Calculated properties

[HSE06] Rb2PdTeO5 in Cmcm: theoretical band-gap energy = 3.33 eV
[CAM-B3LYP+SOC] Cd2GeSe4 in I-42m, no. 121, +2.4% equibiaxial strain in (001): theoretical band-gap energy = 4.56 eV
[r2SCAN] Li3UNp2S6 in C2/m: theoretical band-gap energy = 0.06 eV
[TPSSh] ZrSeS in P2/m, no. 10: theoretical band-gap energy = 1.03 eV; vs measured: ZrSeS (alloy, P-3m1): band gap 1.32 eV (optical absorption)
[r2SCAN] VCo6Ge in P4/mmm, no. 123, -1.5% equibiaxial strain in (001) (remark: doubtful): theoretical band-gap energy = 0.00 eV
[HSE06 with spin-orbit coupling] CuVS3 in Pnma: theoretical band-gap energy = 0.74 eV
[HSE06] K2Rh2USe6 in C2/m, no. 12: theoretical band-gap energy = 1.64 eV
[HSE06] Ni2RuRh2 in P-3m1: theoretical band-gap energy = 0.00 eV
[PBEsol] In2AlP2As in P3m1, no. 156, -0.5% equibiaxial strain in (0001): theoretical band-gap energy = 0.96 eV
[HSE06] C4H4N8O2 in P21/c, no. 14: theoretical band-gap energy = 3.31 eV
[r2SCAN] KCa2Nb3O10 (potassium calcium niobate) in P21/m, no. 11: theoretical band-gap energy = 2.47 eV; vs measured: optical gap 3.5 eV (at an unstated temperature)
[vdW-DF] LuHBrI in P63mc: theoretical band-gap energy = 3.30 eV
[PBEsol+U] MgZnS2 in P3m1, no. 156, +3% uniaxial deformation along [1-100]: theoretical band-gap energy = 2.50 eV
[r2SCAN+rVV10] Ba2CaPbSe4 in P2/m, no. 10: theoretical band-gap energy = 2.23 eV
[HSE06] Al4PAs3 in R3m, no. 160: theoretical band-gap energy = 2.08 eV
[r2SCAN] C7H5Sb in Pc, no. 7: theoretical band-gap energy = 1.49 eV
[HSE06] CrO3 (chromium(VI) oxide) in C2/c, no. 15: theoretical band-gap energy = 3.77 eV; vs measured: CrO3 (Ama2): optical gap 2.0 eV
[HSE06] K2TlSmI6 in R3, no. 146 (remark: 4f levels left out): theoretical band-gap energy = 3.75 eV
[HSE06] Tc2O3F2 in P-1, no. 2: theoretical band-gap energy = 2.15 eV
[HSE06] MoTe2F in R-3m, no. 166: theoretical band-gap energy = 0.00 eV
[an optimally tuned hybrid with spin-orbit coupling] In7AlP8 in F-43m: theoretical band-gap energy = 1.73 eV
[HSE06] Ti2TaAl5 in I4/mmm: theoretical band-gap energy = 0.00 eV
[r2SCAN] YZnInS3 in Cmcm, no. 63: theoretical band-gap energy = 2.20 eV
[HSE06] GeS (germanium monosulfide) in P42/mnm, no. 136: theoretical band-gap energy = 0.44 eV; vs measured: GeS (orthorhombic layered, Pnma): band gap 1.69 eV (80 K, optical absorption)
[DD-RSH-CAM with spin-orbit coupling] Ba3In2O6 in I4/mmm: theoretical band-gap energy = 3.10 eV; vs measured: band gap 2.8 eV (tetragonal, powder)
[r2SCAN] rock-salt YN in Fm-3m: theoretical band-gap energy = 0.60 eV; vs measured: band gap 1.5 eV
[HSE06] HgMg4SeTe4 in Cm, no. 8: theoretical band-gap energy = 1.46 eV
[r2SCAN] GeSi2 in I-4m2, no. 119, uniaxial ε_[001] = +2.4%, ε_⊥ = 0: theoretical band-gap energy = 0.67 eV
[r2SCAN] Sc8MgC5 in C2/m: theoretical band-gap energy = 0.00 eV
[r2SCAN] Mn2Fe3Sn3 in Pmmm, no. 47, constrained to the Mn2Fe3Ga3 lattice: theoretical band-gap energy = 0.00 eV
[r2SCAN+rVV10] rock-salt tin(II) telluride: theoretical band-gap energy = 0.00 eV; vs measured: band gap 0.18 eV (NaCl type, 300 K)
[r2SCAN] Ba3H5Br in Cmcm, no. 63: theoretical band-gap energy = 3.05 eV